r2SCAN+rVV10 gives Tl₂(C₂H₂O₄)(C₂O₄) (No. 14) a B_0 of 29 GPa. optB86b-vdW gives fluorite-type AuGa₂ a B_0 of 73 GPa. r2SCAN meta-GGA gives Zr₃Pd₄Si₄ (No. 71) a B_0 of 174 GPa. r2SCAN meta-GGA predicts that La₅Cu₆ (No. 65) has a B_0 of 50 GPa. r2SCAN meta-GGA predicts that Sc₃Se₂ (No. 62) has a B_0 of 89 GPa. r2SCAN meta-GGA predicts that CaRh3Si2 (Imma) has a B_0 of 166 GPa. r2SCAN+rVV10 predicts that tungsten sulfoselenide (WSeS) (No. 62) has a B_0 of 54 GPa. r2SCAN meta-GGA gives In₂AlF₉ (No. 150) a B_0 of 61 GPa. PET-OMAD-S (machine-learned potential) gives WTa₂Mo₂C₅ (No. 160) a B_0 of 325 GPa. r2SCAN meta-GGA predicts that BaAuAl₂Si (No. 107) has a B_0 of 72 GPa. r2SCAN+rVV10 predicts that boron nitride (BN) (No. 216) has a B_0 of 395 GPa. When it is measured, the bulk modulus is 387 GPa (zincblende, X-ray diffraction under pressure). r2SCAN+U gives elpasolite Cs₂NaCeCl₆ a B_0 of 20 GPa. r2SCAN meta-GGA predicts that Y₃ZrN₄ (No. 65) has a B_0 of 193 GPa. r2SCAN meta-GGA predicts that Ti₄Cu₃Zn₂ (No. 12) has a B_0 of 125 GPa. r2SCAN meta-GGA predicts that AuZnIn (F-43m) has a B_0 of 86 GPa. r2SCAN+rVV10 gives Ba₂LaGaS₅ (No. 2) a B_0 of 40 GPa. BEEF-vdW gives potassium lanthanum sulfide (KLaS₂) (No. 194) a B_0 of 37 GPa. r2SCAN meta-GGA gives β-osmium tetraphosphide (No. 2) a B_0 of 173 GPa. r2SCAN+U predicts that Ba₂Fe₆O₁₁ (No. 58) has a B_0 of 99 GPa. DFT (PBEsol) predicts that magnesium tetraboride (MgB₄) (No. 62) has a B_0 of 162 GPa. r2SCAN meta-GGA predicts that InIr₂O₆ (No. 11) has a B_0 of 196 GPa. r2SCAN meta-GGA gives Mg₁₄GeO₁₃ (No. 166) a B_0 of 152 GPa. r2SCAN+rVV10 predicts that Ba2CaYTe4 (P2/m) has a B_0 of 42 GPa. r2SCAN meta-GGA gives Sc6Cu5Ge (Immm) a B_0 of 95 GPa. r2SCAN meta-GGA predicts that Ti₆Si₂B (No. 189) has a B_0 of 158 GPa. r2SCAN meta-GGA gives ScMgCu₄ (No. 216) a B_0 of 114 GPa. r2SCAN meta-GGA predicts that Ti₂VB₆ (No. 191) has a B_0 of 271 GPa. r2SCAN meta-GGA gives L10 PdAg (No. 123) a B_0 of 140 GPa. r2SCAN meta-GGA predicts that Zr₃Ru₂Pd (No. 123) has a B_0 of 173 GPa. r2SCAN meta-GGA predicts that Mg2In (Immm) has a B_0 of 46 GPa. r2SCAN+rVV10 predicts that LaAgP2Se6 (P-31c) has a B_0 of 23 GPa. r2SCAN+U gives rutile titania a B_0 of 235 GPa. When TiO2 (P42/mnm) is measured, the bulk modulus is 222 GPa (rutile, isothermal, K' fixed at 4, high-pressure compression).